{"formula": "CaLaAgSi3", "sg": "Fmmm", "xc": "r2SCAN", "bulk modulus [GPa]": 78}
{"formula": "orthorhombic WNb2CN2", "sg": "Amm2, #38", "xc": "LAK", "remark": "doubtful: it includes the strain energy of another functional's geometry", "formation energy [eV per atom]": -0.80}
{"formula": "AlN", "case": "Sc_{Al}", "xc": "DD-RSH-CAM", "emission width at 300 K (electron capture at charge +1) [eV]": 0.63}
{"formula": "monoclinic La3Si2O8F", "sg": "C2/c, #15", "case": "absolute temperature 600 K", "xc": "r2SCAN", "median free path (heat carriers) [nm]": 8.6, "median speed (heat carriers) [km/s]": 2.6, "median lifetime (heat carriers) [ps]": 3.0}
{"formula": "InAsS3", "sg": "Cm", "xc": "rev-vdW-DF2", "magnetic moment [μB per atom]": 0.00}
{"formula": "orthorhombic MgZn3STe3", "sg": "Amm2, #38", "xc": "PBEsol", "electron effective mass [electron masses]": 0.10}
{"formula": "triclinic NaPb2AlF8", "sg": "P-1, #2", "xc": "r2SCAN", "energy above hull [meV/atom]": 64, "cohesive energy [eV/atom]": 4.48, "density [g/cm³]": 5.53, "formation energy with spin-orbit coupling [eV/atom]": -2.970}
{"formula": "2H delafossite CuFeO2", "xc": "r²SCAN+U", "magnetisation [T]": 0.00, "lead of parallel spins over the best other order [meV per magnetic atom]": -12, "measured": "CuFeO2 (delafossite, rhombohedral, R-3m): saturation moment per atom 1.25 μB (powder, in a saturating field, 8 K, pulsed-field magnetization)"}
{"formula": "rhombohedral ordered Cd0.2Zn0.8Se", "sg": "R3m, #160", "case": "biaxially strained by -1.5% in the (0001) plane", "xc": "r2SCAN", "lowest optical phonon at the zone centre (negative if imaginary) [cm⁻¹]": 29.99}
{"formula": "triclinic CsSbO(OH)4", "sg": "P-1, #2", "xc": "r2SCAN", "volume [Å³ per atom]": 12.5}
{"formula": "tetragonal Mg4Pt15Sn", "sg": "P4/mmm, #123", "xc": "r2SCAN", "wavelength (dip in reflectance) [nm]": 720, "reflectance (dip in reflectance) [%]": 61}
{"formula": "K3SbO4", "sg": "P-43n", "case": "-3% biaxial strain in the (001) plane", "xc": "BLYP+D3", "computed band gap [eV]": 2.86}
{"formula": "hexagonal Hf3Pd2AuAl3", "sg": "P-62m, #189", "xc": "r2SCAN", "shear modulus [GPa]": 54.1, "Young's modulus [GPa]": 145, "Poisson ratio": 0.34, "density [g/cm³]": 10.7, "hydrostatic bulk modulus [GPa]": 152, "universal anisotropy index": 2.1}
{"formula": "LiSbS2", "sg": "C2/c", "xc": "r²SCAN+SOC", "remark": "The undoped crystal's own electrons and holes change the coefficient by 10 μV/K or more up to 10¹⁸ per cm³ at 600 K and up to 10¹⁹ at 900 K, and the second set's often at heavier doping and lower temperature too. Those values hang on the gap, and on giving electrons and holes the same relaxation time. r2SCAN usually makes a gap too narrow. HSE06 gives these bands a gap of 0.92 eV", "undoped carriers of each sign (300 K) [per cm³]": 1.6e+14, "undoped carriers of each sign (600 K) [per cm³]": 1.4e+17, "undoped carriers of each sign (900 K) [per cm³]": 1.7e+18}
{"formula": "C16H18BrNO2", "sg": "P21", "xc": "r²SCAN+rVV10", "quadrupole coupling size (Br) [MHz]": 537, "highest NQR line (Br) [MHz]": 269}
{"formula": "monoclinic Co2RhBr8", "sg": "C2/m, #12", "xc": "r²SCAN+U+rVV10", "nearest neighbours (Co–Br) [Å]": 2.34, "nearest neighbours (Rh–Br) [Å]": 2.47}
{"formula": "triclinic Sn2(PO4)F", "sg": "P-1, #2", "xc": "r²SCAN+rVV10", "density [g/cm³]": 4.59, "energy above competing phases [meV/atom]": 10, "cohesive energy [eV/atom]": 4.95}
{"formula": "La2Cu2O5", "sg": "Pbam", "case": "-2.4% biaxial strain in the (001) plane", "xc": "r2SCAN", "lattice constant a [Å]": 5.307, "lattice constant b [Å]": 10.25, "lattice constant c [Å]": 3.957, "density [g/cm³]": 7.482, "mean distance to the nearest neighbour [Å]": 2.023, "shortest distance from Cu to its first shell of neighbours [Å]": 1.869, "measured": "La2Cu2O5 (Pbam): a = 5.549, b = 10.477, c = 3.88 Å (diffraction, on the paper's own axes)"}
{"formula": "monoclinic Sc2Ti4Al3N3", "sg": "C2/c, #15", "xc": "r2SCAN", "mean Bader charge (Sc) [e]": 1.60, "mean Bader charge (Ti) [e]": 1.37, "mean Bader charge (Al) [e]": -0.97, "mean Bader charge (N) [e]": -1.92}
{"formula": "Ga4SbAs3", "sg": "P-43m", "case": "(210) surface, ending in half a plane of SbAs over Ga", "xc": "r²SCAN+rVV10", "outer atoms move out from slab middle (As) [Å]": 0.04, "outer atoms move out from slab middle (Sb) [Å]": -0.02}
{"formula": "trigonal TiMo2Si2C5", "sg": "P3m1, #156", "xc": "PET-MAD-S 1.6 (machine-learned potential)", "lowest optical phonon at the zone centre (negative if imaginary) [cm⁻¹]": 65.12}
{"formula": "rhombohedral Na4CdU3N8", "sg": "R-3m, #166", "case": "C_{N}, Wyckoff 6c, x = 0, y = 0, z = 0.23, at equilibrium with the competing phases the host would decompose into", "xc": "r²SCAN with HSE06 band edges", "remark": "further charges may be stable", "formation energy with Fermi level at valence band top (charge +3) [eV]": 4.08, "formation energy with Fermi level at valence band top (charge +2) [eV]": 4.69, "formation energy with Fermi level at valence band top (charge +1) [eV]": 6.01, "formation energy with Fermi level at valence band top (charge -1) [eV]": 6.45}
{"formula": "w-BN", "sg": "P63mc", "case": "P on N's site", "xc": "r²SCAN with HSE06 band edges", "emission width at 300 K (electron capture at charge +1) [eV]": 0.52}
{"formula": "KF", "sg": "Fm-3m", "xc": "HSE06", "computed band gap [eV]": 8.26, "measured": "band gap 11.0 eV"}
{"formula": "triclinic RbMn(PO4)2", "sg": "P-1, #2", "xc": "r²SCAN+U", "field gradient Vzz (Rb) [×10²¹ V/m²]": 3.74, "field gradient's asymmetry (Rb)": 0.28, "quadrupole coupling size (Rb) [MHz]": 12.1, "highest NQR line (Rb) [MHz]": 6.11, "field gradient Vzz (Mn) [×10²¹ V/m²]": 1.89, "field gradient's asymmetry (Mn)": 0.82}
{"formula": "tetragonal ordered Hf0.5Zr0.5Zn", "sg": "P4/mmm, #123", "xc": "r2SCAN", "absorption of a small sphere in water (400 to 700 nm) [μm²/μm³]": 13, "absorption of a small sphere in water (700 to 1350 nm) [μm²/μm³]": 4.4}
{"formula": "monoclinic ordered Ba0.5Sr0.5As2", "sg": "Pm, #6", "xc": "r²SCAN+rVV10", "mean phonon frequency [cm-1]": 127, "Debye temperature of the mean phonon frequency [K]": 244, "widest phonon gap [cm-1]": 26, "zero point energy [meV/atom]": 23.7, "isochoric specific heat at 298 K [J/(g K)]": 0.275}
{"formula": "olivine-type Mn2SiS4", "sg": "Pnma, #62", "xc": "r2SCAN", "vibrational free energy (50 K) [meV/atom]": 44, "vibrational free energy (100 K) [meV/atom]": 41, "vibrational free energy (200 K) [meV/atom]": 26, "vibrational free energy (298 K) [meV/atom]": 2, "vibrational free energy (600 K) [meV/atom]": -112, "vibrational free energy (1000 K) [meV/atom]": -321}
{"formula": "MgCuP", "sg": "P63mc", "xc": "SevenNet-l3i5 (machine-learned potential)", "lowest optical phonon at the zone centre (negative if imaginary) [cm⁻¹]": 104.7}
{"formula": "monoclinic RbTl3Br8", "sg": "C2/m, #12", "xc": "r²SCAN+rVV10", "electron effective mass [electron masses]": 1.40}
{"formula": "monoclinic La3Rh3Ga8", "sg": "C2/m, #12", "xc": "r2SCAN", "width of hyperbolic range [eV]": 0.00, "mean interband ε2 from 800 to 2500 nm": 38}
{"formula": "monoclinic TiV2O7", "sg": "P21/c, #14", "xc": "r²SCAN+U", "strongest infrared line [cm⁻¹]": 670, "strength of the strongest infrared line [km/mol per formula unit]": 4151, "strength per volume of all the infrared lines [km/mol per Å³]": 130.66, "share of the strongest infrared line in the strength of all [%]": 18, "highest vibration at Γ, without the longitudinal shift [cm⁻¹]": 1035}